crystal & symmetry & case & functional & remark & result & measured \\
\hline
MgZrCo4 & F-43m & - & EAM (force field) & without LO-TO splitting & maximum zone-center phonon frequency (no LO-TO splitting) 362 cm⁻¹ & - \\
Nb3CuAl3Si2 & P-62m & - & r2SCAN & - & CIELAB lightness L* 75; color coordinate a* 11; b* (CIELAB color) 4; C* (CIELAB color) 12 & - \\
TiTaCr4 & F-43m & - & r2SCAN & - & nearest-neighbour spacing d(Cr–Cr) 2.42 Å; nearest-neighbour Ta–Cr distance 2.84 Å; nearest-neighbour Ti–Cr distance 2.84 Å & - \\
MoCr7 & R-3m & - & r2SCAN & - & enthalpy of formation 0.06 eV per atom & - \\
Mg6RhBi2 & P-62m & - & r²SCAN+SOC & - & calculated band gap 0.00 eV & - \\
CuSn2Bi & P21/m & - & PET-OMat-S (machine-learned potential) & doubtful & enthalpy of formation 0.09 eV per atom & - \\
Au0.75Fe0.25 & Im-3m & random substitutional alloy & r2SCAN & The cell didn't keep the structure that is given, since it was strained by 20%, so its values are those of a distorted form & site-averaged size of the atomic-sphere spin moment on iron 3.21 μ_B & - \\
NiPt & P2/m & - & PBEsol & - & magnetization M 0.49 Bohr magnetons per atom & Ni0.5Pt0.5 (alloy, Fm-3m): saturation moment per atom 0.22 μB (average moment per atom) \\
SnSe & Cmc21 & - & HSE06 & - & calculated smallest direct band-gap energy Eg,dir 1.23 eV; mass density 5.90 g/cm³; decomposition energy ΔEd (compound minus competing phases) 8 meV per atom & SnSe (orthorhombic distorted rock salt, Pnma): density 6.18 g/cm³ (300 K); SnSe (orthorhombic, Pnma): smallest direct gap 1.2 eV (300 K) \\
C8H14CuN4O6 & P21 & - & r²SCAN+rVV10 & - & elastic constant C44 6.6 GPa; elastic constant C55 20.9 GPa; elastic constant C66 5.7 GPa; elastic constant C15 -13.2 GPa; elastic constant C25 -1.9 GPa; elastic constant C35 -14.6 GPa & - \\
MnMo2Se4S2 & Cc & - & HSE06 & - & calculated band gap 0.56 eV & - \\
Hf3TaNi2 & Fmm2 & - & r2SCAN & - & mean atomic volume 17.0 Å^3/atom & - \\
Ti2WCu & Fm-3m & - & r2SCAN & - & density of states at the Fermi level with spin-orbit coupling 0.77 per eV per atom; E_coh (SOC) 5.19 eV per atom & - \\
TlCaInCl6 & P-31c & - & r²SCAN+rVV10 & - & E_above_hull 26 meV per atom; atomisation energy per atom 3.52 eV per atom; mass density 3.50 g/cm³; E_form (SOC) -1.824 eV per atom & - \\
NbNi4Ru & F-43m & - & r2SCAN & - & per-atom electron population of the occupied Nb(4d) states 4.3; Nb 4d-band center vs. EF (occupied states) -2.78 eV; per-atom electron population of the occupied Ni(3d) states 8.8; Ni 3d-band center vs. EF (occupied states) -2.27 eV; per-atom electron population of the occupied Ru(4d) states 7.4; Ru 4d-band center vs. EF (occupied states) -2.35 eV & - \\
NaTi2Cl7 & P21/m & - & r²SCAN+U+rVV10 & - & nearest-neighbour Ti–Cl distance 2.28 Å; nearest-neighbour Na–Cl distance 2.79 Å & - \\
Mg2Ti2WN5 & P63/mmc & - & r2SCAN & - & mean atomic volume 9.7 Å^3/atom & - \\
La3As2O7Cl & P42/mnm & - & r2SCAN & - & E_above_hull 0.0 meV per atom; atomisation energy per atom 5.85 eV per atom; mass density 4.98 g/cm³ & - \\
rock salt VN & Fm-3m & pressurized to 16 GPa & HSE06 & - & N(E) within ~0.2 eV of EF 0.579 states/eV per atom; avg. Fermi velocity vF 6.415 10⁵ m/s & - \\
BaCd2P2 & P-3m1 & - & r²SCAN+rVV10 & without LO-TO splitting & maximum zone-center phonon frequency (no LO-TO splitting) 263 cm⁻¹ & highest zone-centre phonon 262 cm⁻¹ (powder, Raman) \\
CsRb2At3 & P-3m1 & +1% (0001) biaxial strain & PBEsol & - & static k value 5.7 & - \\
La3ZrN4 & Cmmm & - & r2SCAN & - & mean Bader atomic volume of lanthanum 19.4 Å3; mean Bader atomic volume of zirconium 12.5 Å3; mean Bader atomic volume of nitrogen 15.4 Å3 & - \\
C10H8I2N2Zn & C2/c & - & HSE06 & - & calculated smallest direct band-gap energy Eg,dir 3.37 eV; calculated Eg^SOC 3.14 eV; calculated direct band gap with SOC 3.14 eV & - \\
MgAg2SiTeSe3 & Cm & Cm order with 50% unlike pairs & PBEsol & - & mean atomic volume 26.2 Å^3/atom & - \\